DFT results

PET-OMAD-S (machine-learned potential) predicts that tetragonal NiZn (remark: without LO-TO splitting) has a maximum zone-center phonon frequency (no LO-TO splitting) of 264 cm^-1.

r2SCAN+rVV10 predicts that KPb2SbTe4 (space group R-3m) (remark: without LO-TO splitting) has a maximum zone-center phonon frequency (no LO-TO splitting) of 155 cm^-1.

r2SCAN+rVV10 predicts that β-O5V2 (space group P21/m, #11) (remark: without LO-TO splitting) has a maximum zone-center phonon frequency (no LO-TO splitting) of 1100 cm^-1. Measurements on it find a highest zone-centre phonon of 1017 cm⁻¹ (powder, Raman spectroscopy).

DFT-PBEsol gives L12 Pt3Ti (space group Pm-3m, #221) (remark: without LO-TO splitting) a maximum zone-center phonon frequency (no LO-TO splitting) of 177 cm^-1.

DFT-PBEsol predicts that LiO3Ta (space group P6322, #182) (remark: without LO-TO splitting) has a maximum zone-center phonon frequency (no LO-TO splitting) of 860 cm^-1.

DFT (LDA) gives gamma AlTi (ε_biax = +3% in the (001) plane) (remark: without LO-TO splitting) a maximum zone-center phonon frequency (no LO-TO splitting) of 320 cm^-1.

PET-OMAD-S (machine-learned potential) gives hexagonal-diamond Ge (space group P63/mmc) (at 1.5 GPa) (remark: without LO-TO splitting) a maximum zone-center phonon frequency (no LO-TO splitting) of 292 cm^-1. Experiment gives Ge (4-layer polytype, P63/mmc) at ambient pressure a highest zone-centre phonon of 299 cm⁻¹ (powder, Raman).

DFT-PBEsol gives marcasite-type As2Ru (+2% equibiaxial strain in (001), other strain components zero) (remark: without LO-TO splitting) a maximum zone-center phonon frequency (no LO-TO splitting) of 285 cm^-1.